{"compound": "cubic pyrochlore cadmium niobate", "method": "r2SCAN meta-GGA", "4d-projected electron count per Cd site in the occupied bands": 10, "occupied Cd 4d band centre relative to the VBM [eV]": -6.03, "4d-projected electron count per Nb site in the occupied bands": 2.5, "occupied Nb 4d band centre relative to the VBM [eV]": -3.71, "2p-projected electron count per O site in the occupied bands": 5.0, "occupied O 2p band centre relative to the VBM [eV]": -2.01}
{"compound": "tetragonal germanium disulphide (GeS2)", "space_group": "P42/nmc", "system": "(001) facet, terminated by S over Ge, from the bulk band edges", "method": "r²SCAN+rVV10", "surface ionisation energy [eV]": 5.96}
{"compound": "NaBO2", "space_group": "Cmc21", "system": "+1.5% uniaxial strain along [010]", "method": "DFT (PBEsol)", "strain energy [meV atom⁻¹]": 0.505, "σ_uniaxial (tensile > 0) [GPa]": 0.848}
{"compound": "orthorhombic Sr2PtCu3", "space_group": "Pmm2", "method": "r2SCAN meta-GGA", "remark": "metallic, and in good metals electrons carry most of the heat", "Pugh ratio (K/G)": 2.21, "compressional wave velocity [km/s]": 3.72, "transverse elastic wave velocity v_t [km/s]": 1.98, "mean sound velocity v_m [km/s]": 2.21, "Debye temperature (Θ_D) [K]": 234, "κ_L,min [W m⁻¹ K⁻¹]": 0.54}
{"compound": "Mg2VF6", "space_group": "P42/mnm", "system": "at 600 K", "method": "r²SCAN+U", "lattice thermal conductivity along the a axis within a single 100 nm grain [W m⁻¹ K⁻¹]": 5.1, "intragranular κ_lat along the b axis (grain size 100 nm) [W m⁻¹ K⁻¹]": 5.1, "lattice thermal conductivity along the c axis within a single 100 nm grain [W m⁻¹ K⁻¹]": 6.9}
{"compound": "monoclinic lanthanum zirconium oxide (La2Zr2O7)", "space_group": "P21", "measured": "La2Zr2O7 (Fd-3m): volume 14.26 Å³/atom (diffraction)", "method": "DFT (PBEsol)", "mean atomic volume [Å3/atom]": 14.1}
{"compound": "orthorhombic LiV2O5", "space_group": "Pmn21", "method": "r²SCAN+U", "V_zz at the Li nucleus [×10²¹ V/m²]": -0.076, "EFG asymmetry (Li)": 0.39, "absolute value of the nuclear quadrupole coupling constant of lithium [MHz]": 0.074, "highest Li NQR frequency [MHz]": 0.038}
{"compound": "orthorhombic copper(II) aluminate (CuAl2O4)", "space_group": "Imma", "measured": "CuAl2O4 (Fd-3m): formation enthalpy -1824 kJ/mol (powder, DSC of the reaction with CO)", "method": "r²SCAN+U", "formation energy from the elements [eV atom⁻¹]": -2.60}
{"compound": "hexagonal Cs5PdAs2", "space_group": "P63/mmc", "method": "r²SCAN+rVV10", "V_zz at the As nucleus [×10²¹ V/m²]": -5.91, "EFG asymmetry (As)": 0.00, "absolute value of the nuclear quadrupole coupling constant of arsenic [MHz]": 44.5, "highest As NQR frequency [MHz]": 22.2}
{"compound": "tetragonal Pd5AgTe", "space_group": "P4/mmm", "method": "r2SCAN meta-GGA", "ħω_p (intraband, unscreened) [eV]": 5.01, "smallest principal Drude plasma energy ħω_p [eV]": 4.53, "localised surface plasmon Q factor (−ε_1/ε_2) for 633 nm light": 0.34, "solar absorptance of an opaque sample [%]": 35, "daylight transmittance of a 10 nm film [%]": 24, "avg. Im ε_inter for λ from 800 to 2500 nm": 39}
{"compound": "orthorhombic MnNi8Pt2Pd", "space_group": "Amm2", "method": "MACE-MPA-0 (machine-learned potential)", "mean atomic volume [Å3/atom]": 12.4}
{"compound": "trigonal CaMgHgCl6", "space_group": "P-31c", "method": "r²SCAN+rVV10", "E_hull [meV atom⁻¹]": 29, "cohesive energy [eV atom⁻¹]": 3.34, "ρ_calc [g/cc]": 3.59, "formation energy with SOC [eV atom⁻¹]": -1.927}
{"compound": "monoclinic RhSnTe", "space_group": "P21/c", "system": "absolute temperature 600 K", "method": "r2SCAN meta-GGA", "upper cut-off frequency enclosing 50% of the integrated spectral thermal conductivity κ(ω) [cm⁻¹]": 53, "upper cut-off frequency enclosing 90% of the integrated spectral thermal conductivity κ(ω) [cm⁻¹]": 122}
{"compound": "tetragonal ErZnSn2", "space_group": "P4/nmm", "method": "r2SCAN meta-GGA", "shear modulus G [GPa]": 34.3, "Young's modulus [GPa]": 88.3, "Poisson's coefficient ν": 0.29, "ρ_calc [g/cc]": 8.60, "bulk modulus B [GPa]": 68.7, "universal anisotropic index": 0.34}
{"compound": "rhombohedral BiMg2MnO6", "space_group": "R3", "method": "r²SCAN+U", "shear modulus G [GPa]": 80.9, "Young's modulus [GPa]": 206, "Poisson's coefficient ν": 0.27, "ρ_calc [g/cc]": 6.14, "bulk modulus B [GPa]": 152, "universal anisotropic index": 0.10}
{"compound": "BaAg4Te3", "space_group": "P4/mmm", "method": "r²SCAN+rVV10", "m_e* [m_0]": 0.24}
{"compound": "monoclinic C9H18O5", "space_group": "P21", "method": "r²SCAN+rVV10", "E_hull [meV atom⁻¹]": 150, "cohesive energy [eV atom⁻¹]": 4.36, "ρ_calc [g/cc]": 1.50}
{"compound": "orthorhombic ordered Mg0.25Cd0.75Te", "space_group": "Amm2", "method": "r²SCAN+rVV10 shifted to the HSE06 gap", "calculated absorption onset energy minus bandgap [eV]": 0.04, "E_onset (direct absorption, α = 10/μm) [eV]": 3.02, "direct absorption coefficient at 589 nm [per μm]": 2.7, "ideal PCE at 0.5 μm absorber thickness (direct transitions only) [%]": 22.9}
{"compound": "BaBi2O4", "space_group": "R-3m", "method": "DFT-LDA", "remark": "doubtful: it includes the strain energy of another functional's geometry", "formation energy from the elements [eV atom⁻¹]": -1.83}
{"compound": "shandite-type Pd3Pb2Se2", "system": "Sb on the Pb site (6-fold site), on 1 of 8 sublattice sites", "method": "r2SCAN meta-GGA", "density of electronic states g(E) within roughly 0.4 eV on either side of the Fermi level [states/eV per atom]": 0.317}
{"compound": "Nb6RuIn", "space_group": "Pm-3", "method": "r2SCAN meta-GGA", "ε″ (interband, 3 eV)": 19, "ε″ (interband, 5 eV)": 9.6}
{"compound": "rhombohedral K3Ce3US8", "space_group": "R-3m", "method": "HSE06 hybrid DFT", "calculated band gap [eV]": 2.61}
{"compound": "monoclinic ordered TiGe0.75Si0.25", "space_group": "P21/m", "system": "(001) facet, terminated by Ge over Ti", "method": "r2SCAN meta-GGA", "specific surface energy [J m-2]": 2.13}
{"compound": "cubic Ti3PtAl2N", "space_group": "Fd-3m", "method": "r2SCAN meta-GGA", "ħω_p (intraband, unscreened) [eV]": 1.87, "lowest-energy plasmon [eV]": 18.18, "localised surface plasmon Q factor (−ε_1/ε_2) for 633 nm light": 0.19, "solar absorptance of an opaque sample [%]": 45, "daylight transmittance of a 10 nm film [%]": 30, "avg. Im ε_inter for λ from 800 to 2500 nm": 41}